Calculated properties

r2SCAN+rVV10 with HSE06 band edges run on film of Ru(0001) on CaO(001) (rock salt type) finished: electron barrier = 2.60 eV
derived from diffusion Monte Carlo on cohesion (with LDA's fixed nodes) and from the RPA on formation and cohesion (on r2SCAN's orbitals) run on trigonal AlSe₃Si (No. 162) finished: shortfall of the RPA's cohesive energy = 0.21 eV per atom
r²SCAN run on sinhalite (AlBMgO₄) finished: volume = 8.7 Å³ per atom [experiment: volume 8.66 Å³/atom (diffraction)]
the study of adsorption in HSE06 (starting from r2SCAN's structures) run on tetragonal Nb₃S₂ (001) surface (No. 139) finished: adsorption energy of H by HSE06 = 0.43 eV
r2SCAN+rVV10 run on body-centered cubic Nb(100)/tetragonal NdOBr(001) interface (remark: this method failed a lab check: work of separation) finished: work of separation = 0.630 J/m²
r2SCAN+rVV10 run on tetragonal ordered Ga₀.₅Al₀.₅Sb (No. 122), neutral vacancy on the gallium sublattice, in the gallium-rich limit finished: unrelaxed formation energy = 3.17 eV
r²SCAN run on tetragonal Al₂BaZn₆ (No. 123) finished: permittivity at 633 nm (ε1) = -10, permittivity at 633 nm (ε2) = 25
r²SCAN run on BaGe2 (P-3m1) finished: reflectance (450 nm) = 48 %, reflectance (550 nm) = 45 %, reflectance (633 nm) = 46 %, reflectance (650 nm) = 47 %
HSE run on trigonal LaLi₂NaP₂ (No. 164) finished: computed smallest direct gap = 1.722 eV, hole mass (harmonic mean over directions) = 0.412 m_e
r2SCAN+rVV10 run on orthorhombic Cs₂CuMoS₄ (No. 70) finished: Curie Weiss temperature = -29 K
r²SCAN run on tetragonal Ru₃Si₂Zn (No. 123) finished: nearest neighbours (Ru–Si) = 2.44 Å, nearest neighbours (Ru–Zn) = 2.65 Å
r²SCAN run on tetragonal In₅RuSc (No. 123) finished: volume = 21.9 Å³ per atom
r²SCAN run on monoclinic CuMgY (No. 12) finished: bulk modulus = 59 GPa
r2SCAN with HSE06 band edges run on cubic yttrium oxide (No. 206), vacancy on the yttrium sublattice, 8a site at (0, 0, 0) finished: zero phonon line (electron capture at charge -2) = 3.66 eV, relaxation energy (electron capture at charge -2) = 1.13 eV, mean phonon energy (electron capture at charge -2) = 49 meV, lower bound on the Huang Rhys factor (electron capture at charge -2) = 22.9, classical barrier to nonradiative capture (electron capture at charge -2) = 1.42 eV, emission peak if radiative (electron capture at charge -2) = 2.54 eV
r2SCAN with HSE06 band edges run on open-framework silicon (Si24), substitutional indium dopant, Wyckoff site 8f, x = 0, y = 0.24, z = 0.05, optimal growth conditions for forming this defect finished: formation energy with Fermi level at valence band top (charge 0) = 1.59 eV, formation energy with Fermi level at valence band top (charge -1) = 1.62 eV
r2SCAN + SOC run on hexagonal Ba₂OSb₂Zn₂ (No. 194) (remark: The undoped crystal's own electrons and holes change the coefficient by 10 μV/K or more up to 10¹⁹ per cm³ at 900 K, and the second set's often at heavier doping and lower temperature too. Those values hang on the gap, and on giving electrons and holes the same relaxation time. r2SCAN usually makes a gap too narrow. HSE06 gives these bands a gap of 0.85 eV) finished: undoped Seebeck coefficient (600 K) = -62 μV/K, undoped Seebeck coefficient (900 K) = -104 μV/K
r²SCAN run on δ-hafnium nitride, shear strain of +3.6% between the [001] and [110] directions finished: lowest optical phonon at the zone centre (negative if imaginary) = 489.1 cm⁻¹
GGA-PBEsol run on Y3InO (Pm-3m) finished: energy of formation = -1.55 eV per atom
r²SCAN run on rhombohedral Ag₆Zn₇ (No. 166) finished: energy of formation = -0.05 eV per atom
r²SCAN run on orthorhombic CoIn₂Y₅ (No. 55) finished: states at the Fermi level = 0.52 per eV per atom
HSE run on monoclinic Fe₂NaO₃ (No. 11) finished: sizes of the largest moments within atomic spheres (Fe) = 3.95 μB, sizes of the largest moments within atomic spheres (O) = 0.21 μB
r²SCAN run on Ti2NbP (Cmcm) finished: volume = 15.6 Å³ per atom
r²SCAN run on trigonal Mg₄ScZn₇ (No. 156) finished: bulk modulus = 70 GPa
SG4 run on tetragonal CSi₃Sn₆ (No. 119) finished: volume = 25.5 Å³ per atom